Simulation summary

| Compound | Space group | Functional | Remark | Formation energy [eV per atom] | experiment |
|---|---|---|---|---|---|
| SrGa2B2O7 | R32 | MACE-MPA-0 (machine-learned potential) | - | -2.51 | - |
| lanthanum palladium oxide La2PdO2 | I4/mmm | LDA | doubtful: it includes the strain energy of another functional's geometry | -2.62 | - |
| AgB3O5 | Pna2_1 | r²SCAN | - | -2.19 | - |
| hexagonal pentatitanium trisilicide | - | r²SCAN-L | - | -0.73 | formation enthalpy = -592 kJ/mol, or -0.767 eV/atom (high-temperature direct synthesis calorimetry) |
| cadmium iron indium oxide CdFeInO4 | Imma | r²SCAN+U | - | -1.66 | - |
| NaBiGeS3 | P2_1/m | r²SCAN+rVV10 | - | -0.62 | - |
| In3Ga2B2Bi7 | R3m | r²SCAN+SOC | - | 0.36 | - |
| RhNiCu2 intermetallic | C2/m | r²SCAN | - | 0.06 | - |